Calculated properties

PBEsol run on hexagonal Ag2Hf [P6/mmm] finished: room-temperature resistivity = 20 μΩ cm
r2SCAN+D3(BJ) run on monoclinic PtZr2HfSe8 [P2/m] finished: lattice constant a = 6.135 angstrom, b-axis lattice constant = 3.767 angstrom, c = 12.54 angstrom
r²SCAN run on MgTcF6 [R-3], at 5 GPa finished: cell volume per atom = 11 Å^3/atom
r²SCAN run on orthorhombic Ca2SrS3 [Immm] finished: n-type DOS effective mass = 1.1 m₀, Nc at room temperature = 2.8e+19 per cm³, energy offset of the second conduction band from the first = 0.66 eV, hole effective mass mp* = 0.91 m₀, hole DOS mass mdh = 1.5 m₀, 300 K effective density of valence-band states NV = 4.8e+19 per cm³
r2SCAN+rVV10 run on P63/mmc MoTe2(0001) with an I4/mmm PbF4(001) overlayer finished: work of interfacial separation = 0.487 J/m², shortest film–substrate distance = 2.84 angstrom
HSE06 run on perovskite strontium ferrate(IV) finished: theoretical energy band gap = 0.0 eV [experimental value: SrFeO3 (Pm-3m): band gap = 0.0 eV (film, ellipsometry)]
PBEsol run on cubic Co4NiTa [F-43m] (remark: doubtful) finished: density of states within about 0.2 eV of the Fermi energy = 1.730 states/eV per atom
r²SCAN run on orthorhombic SnIr2Mg2 [Immm] finished: EFG Vzz (Mg) = -1.23 ×10²¹ V/m², asymmetry parameter η of the Mg EFG tensor = 0.73, abs(CQ) for Mg = 5.93 MHz, highest nuclear quadrupole resonance frequency of magnesium = 1.64 MHz, EFG Vzz (Sn) = 41.0 ×10²¹ V/m², asymmetry parameter η of the Sn EFG tensor = 0.57
r2SCAN+U+rVV10 run on Cs2PbCoBr6 [C2/m] finished: magnitude of ms(Co) with SOC = 2.68 Bohr magnetons
r²SCAN run on hexagonal Co6Si2B [P-62m], (0001) facet, Co3B termination above Co3Si2 and, on the other side, Co3Si2 termination above Co3B finished: average surface energy = 2.52 J/m², mean surface stress (fxx + fyy)/2 (tension positive) = 2.5 N/m
r²SCAN run on rhombohedral Fe3TiHfAs2 [R3m], 2 + 2 superlattice finished: harmonic mean of the directional hole effective masses = 0.498 m₀
r²SCAN run on monoclinic Pd8As2Te [C2/m] finished: total magnetic moment per atom = 0.0 μB per atom